| compound | space group | case | method | remark | result | experiment |
|---|---|---|---|---|---|---|
| TmMoO4 | C2/c, no. 15 | - | r2SCAN+U | 4f levels left out | calculated minimum vertical gap between the valence and conduction bands 1.28 eV | - |
| Ge2Te3 | C2/m, no. 12 | - | HSE06 | - | calculated minimum vertical gap between the valence and conduction bands 1.34 eV | - |
| NaGdPd2F8 | I422 | - | HSE06 | - | calculated minimum vertical gap between the valence and conduction bands 3.36 eV | - |
| Ca3HfO5 | P-1 | no spin | r2SCAN | - | calculated minimum vertical gap between the valence and conduction bands 4.53 eV | - |
| AgMn2InTe4 | I-42m | - | HSE06 | - | calculated minimum vertical gap between the valence and conduction bands 2.13 eV; bandgap calculated with spin–orbit coupling (SOC) 1.95 eV | - |
| Mn2(PO4)(P2O7) | P-1, no. 2 | - | r2SCAN+U | - | calculated minimum vertical gap between the valence and conduction bands 0.71 eV | - |
| O3-type sodium titanium disulfide | - | - | HSE06 | - | calculated minimum vertical gap between the valence and conduction bands 1.94 eV | - |
| RbK2AgO2 | Pnnm, no. 58 | - | r2SCAN | - | calculated minimum vertical gap between the valence and conduction bands 2.17 eV | - |
| Ca2TiGeO6 | P4/mmm, no. 123 | - | r2SCAN | - | calculated minimum vertical gap between the valence and conduction bands 3.15 eV | - |
| Sr7Ag8Be(AsO4)8 | P1, no. 1 | - | HSE06 | - | calculated minimum vertical gap between the valence and conduction bands 3.24 eV; theoretical density 5.09 g/cm³; E_hull (compound itself excluded from the hull) 26 meV atom⁻¹ | - |
| Sr4As2O | I4/mmm | - | HSE06 | - | calculated minimum vertical gap between the valence and conduction bands 1.90 eV; bandgap calculated with spin–orbit coupling (SOC) 1.75 eV | - |
| Cd2AuAlS4 | I-42m, no. 121 | - | HSE06 | - | calculated minimum vertical gap between the valence and conduction bands 1.83 eV | - |
| CaCr2F12 | P-1 | - | r2SCAN+U+rVV10 | - | calculated minimum vertical gap between the valence and conduction bands 0.90 eV | - |
| RbCe2Br6 | C2/c | - | HSE06 | - | calculated minimum vertical gap between the valence and conduction bands 0.95 eV | - |
| CsDyZnTe3 | Cmcm | on the r2SCAN+rVV10 structure | G0W0@r2SCAN | 4f levels left out | calculated minimum vertical gap between the valence and conduction bands 2.71 eV | band gap 2.12 eV (orthorhombic, approximate) |
| NbCu3Po4 | P-43m, no. 215 | - | HSE06 | - | calculated minimum vertical gap between the valence and conduction bands 1.76 eV; bandgap calculated with spin–orbit coupling (SOC) 0.87 eV | - |
| KCuSe | Cmcm, no. 63 | - | HSE06 | - | calculated minimum vertical gap between the valence and conduction bands 2.62 eV; bandgap calculated with spin–orbit coupling (SOC) 2.51 eV | - |
| zirconium tetrafluoride (ZrF4) | Ccce, no. 68 | - | r2SCAN+rVV10 | - | calculated minimum vertical gap between the valence and conduction bands 6.26 eV | - |
| MgCr5S8 | I-4m2, no. 119 | - | r2SCAN | - | calculated minimum vertical gap between the valence and conduction bands 0.55 eV | - |
| ordered Mg0.25Zn0.75Te | Pmn21, no. 31 | - | HSE06 | - | calculated minimum vertical gap between the valence and conduction bands 2.50 eV; bandgap calculated with spin–orbit coupling (SOC) 2.19 eV | Mg0.25Zn0.75Te (alloy, F-43m): band gap 2.4 eV (UV-vis-NIR transmittance) |
| K2HgZrI6 | R3, no. 146 | - | r2SCAN+rVV10 | - | calculated minimum vertical gap between the valence and conduction bands 1.39 eV; bandgap calculated with spin–orbit coupling (SOC) 1.36 eV | - |
| RbSrTmBr6 | P-31c | - | HSE06 | 4f levels left out | calculated minimum vertical gap between the valence and conduction bands 5.98 eV | - |
| hafnium oxide (HfO2) | Pmn21, no. 31 | - | r2SCAN | - | calculated minimum vertical gap between the valence and conduction bands 4.64 eV; bandgap calculated with spin–orbit coupling (SOC) 4.30 eV | HfO2 (monoclinic, P21/c): smallest direct gap 5.61 eV (powder, 300 K, diffuse reflectance); HfO2 (phase not stated): band gap 5.5 eV (bulk) |
| NaBa4Ge2ON5 | P-1 | - | HSE06 | - | calculated minimum vertical gap between the valence and conduction bands 2.79 eV | - |
| barium zinc pyrophosphate (BaZnP2O7) | P-1, no. 2 | - | HSE06 | - | calculated minimum vertical gap between the valence and conduction bands 6.51 eV; bandgap calculated with spin–orbit coupling (SOC) 6.51 eV | - |
| SmAg(C2O4)(SO4)·2H2O | P21/c, no. 14 | - | HSE06 | 4f levels left out | calculated minimum vertical gap between the valence and conduction bands 4.30 eV | - |
| KCo2PdBr8 | P-1, no. 2 | - | HSE06 | - | calculated minimum vertical gap between the valence and conduction bands 1.17 eV | - |
| C16H12Br2CuN4 | P-1, no. 2 | - | HSE06 | - | calculated minimum vertical gap between the valence and conduction bands 2.80 eV | - |
| Sr2YbSbO6 | P21/c, no. 14 | - | HSE06 | - | calculated minimum vertical gap between the valence and conduction bands 5.04 eV | - |
| HgZn2NpO6 | P-1, no. 2 | - | r2SCAN | - | calculated minimum vertical gap between the valence and conduction bands 1.89 eV; bandgap calculated with spin–orbit coupling (SOC) 1.66 eV | - |
| Ba5Er8Zn4O21 | I4/m, no. 87 | - | HSE06 | 4f levels left out | calculated minimum vertical gap between the valence and conduction bands 4.99 eV | - |
| MnIn(BF4)2 | P-3m1, no. 164 | - | r2SCAN+U | - | calculated minimum vertical gap between the valence and conduction bands 0.90 eV | - |